First-principles data

formula  symmetry  method  result  experimental value
Ti3P-type Ta$_{3}$Si  -  GGA-PBEsol  Drude plasma frequency 1.7 eV; root mean square electron velocity on the Fermi surface 0.18 ×10⁶ m/s; density of states at the Fermi level for both spins 0.55 per eV per atom; total e–ph coupling constant 0.35; electron-phonon coupling parameter for transport 0.37; energy below which phonons contribute 50% of the transport coupling constant λ$_{tr}$ 14 meV  -
S-MgCuAl$_{2}$  -  r²SCAN  Drude plasma frequency 6.5 eV; root mean square electron velocity on the Fermi surface 1.01 ×10⁶ m/s; ħω_ln 24 meV; α²F(ω)/ω-weighted RMS phonon energy 29 meV; Eliashberg function moment 2∫ω α²F(ω) dω 210 meV²; phonon energy at 50% of the integrated e-ph coupling strength λ 29 meV  -
ScRuRhIn  Pmmm  r²SCAN  Drude plasma frequency 4.7 eV; root mean square electron velocity on the Fermi surface 0.55 ×10⁶ m/s; density of states at the Fermi level for both spins 0.44 per eV per atom; total e–ph coupling constant 0.16; electron-phonon coupling parameter for transport 0.17; energy below which phonons contribute 50% of the transport coupling constant λ$_{tr}$ 16 meV  -
IrTe$_{2}$  C2/m  r²SCAN  Drude plasma frequency 2.1 eV; root mean square electron velocity on the Fermi surface 0.49 ×10⁶ m/s; density of states at the Fermi level for both spins 0.17 per eV per atom; total e–ph coupling constant 0.11; electron-phonon coupling parameter for transport 0.11; energy below which phonons contribute 50% of the transport coupling constant λ$_{tr}$ 14 meV  IrTe2 (P-3m1): plasma energy 4.84 eV (roughly, in the basal plane, at 300 K, by optical reflectance, on a single crystal)
Sc$_{2}$CoAl$_{4}$Ge$_{2}$  I4/mmm  r²SCAN  Drude plasma frequency 3.0 eV; root mean square electron velocity on the Fermi surface 0.52 ×10⁶ m/s; density of states at the Fermi level for both spins 0.22 per eV per atom; total e–ph coupling constant 0.18; electron-phonon coupling parameter for transport 0.20; energy below which phonons contribute 50% of the transport coupling constant λ$_{tr}$ 23 meV  -
CaHgSn  P6$_{3}$mc  r²SCAN  plasma frequency along the a axis 1.8 eV; c-axis plasma frequency 1.1 eV  -
RuB2  Pmmn  r²SCAN  plasma frequency along the a axis 3.2 eV; ω$_{p}$ (E ∥ b) 4.3 eV; c-axis plasma frequency 3.3 eV  -
ZrTaN  P4/nmm  r²SCAN  plasma frequency along the a axis 5.6 eV; c-axis plasma frequency 4.6 eV  -
ThRh2  P63/mmc  r²SCAN  plasma frequency along the a axis 2.7 eV; c-axis plasma frequency 1.9 eV  -
Y$_{2}$AsS  R$\bar{3}$m  r²SCAN  Drude plasma frequency 5.0 eV; root mean square electron velocity on the Fermi surface 0.85 ×10⁶ m/s; density of states at the Fermi level for both spins 0.30 per eV per atom; total e–ph coupling constant 0.31; electron-phonon coupling parameter for transport 0.39; energy below which phonons contribute 50% of the transport coupling constant λ$_{tr}$ 18 meV  -
MgAgAu$_{2}$  I4/mmm  r²SCAN  Drude plasma frequency 8.6 eV; root mean square electron velocity on the Fermi surface 1.36 ×10⁶ m/s; ħω_ln 9.5 meV; α²F(ω)/ω-weighted RMS phonon energy 13 meV; Eliashberg function moment 2∫ω α²F(ω) dω 48 meV²; phonon energy at 50% of the integrated e-ph coupling strength λ 8.5 meV  -
Zr$_{4}$GaN$_{2}$  Cmcm  r²SCAN  Drude plasma frequency 3.3 eV; root mean square electron velocity on the Fermi surface 0.44 ×10⁶ m/s; density of states at the Fermi level for both spins 0.33 per eV per atom; total e–ph coupling constant 0.34; electron-phonon coupling parameter for transport 0.37; energy below which phonons contribute 50% of the transport coupling constant λ$_{tr}$ 22 meV  -